First-principles data

Calculations on CO2 (space group R-3c) (at 4 GPa) with r2SCAN+D3(BJ) (remark: without LO-TO splitting) yield a highest zone-center phonon frequency of 2431 cm-1. In the lab, CO2 (alpha-CO2 (cubic), Pa-3) shows a highest zone-centre phonon of 2344 cm⁻¹ (film, 65 K, infrared transmission spectroscopy).
With r2SCAN+rVV10 with HSE06 band edges, we obtain for the rhombohedral RbYS2 (10-14)/hexagonal SrP (10-10) heterojunction a valence offset (film less substrate) of -2.18 eV and a conduction offset (film less substrate) of -0.10 eV.
With r2SCAN with hybrid band edges, we obtain for the a-Si0.7Y0.3O1.85/GaN interface (remark: a learned potential made the glass) a hole barrier of 1.41 eV.
Calculations on AgCuPdF6 (space group P42nm) with DFT-r2SCAN yield an energy above hull of 48 meV/atom, a cohesive energy of 3.31 eV/atom and a density of 5.47 g/cm³.
With DFT-r2SCAN, we obtain for ZnIn2O4 (space group Pnma) (at 300 K) a lattice thermal conductivity within one 100 nm grain (a) of 3.5 W/(m K), a lattice thermal conductivity within one 100 nm grain (b) of 6.9 W/(m K) and a lattice thermal conductivity within one 100 nm grain (c) of 2.5 W/(m K).
Calculations on CsRb2H3 (space group P-3m1) with r2SCAN+rVV10 yield an energy above hull of 5 meV/atom, a cohesive energy of 1.86 eV/atom and a density of 3.05 g/cm³.
With r2SCAN+rVV10, we obtain for Ba2RhBi6 (space group P-3m1) an interband ε2 (3 eV) of 11 and an interband ε2 (5 eV) of 6.1.
Calculations on ZrIrZn (space group Cmcm) with DFT-r2SCAN yield a plasma frequency of 4.97 eV, a rms Fermi velocity of 6.71 ×10⁵ m/s, a resistivity times mean free path of 14.3 ×10⁻¹⁶ Ω m², a lowest plasma frequency of 3.55 eV, a highest plasma frequency of 6.03 eV and a resistivity times mean free path along best axis of 10.8 ×10⁻¹⁶ Ω m².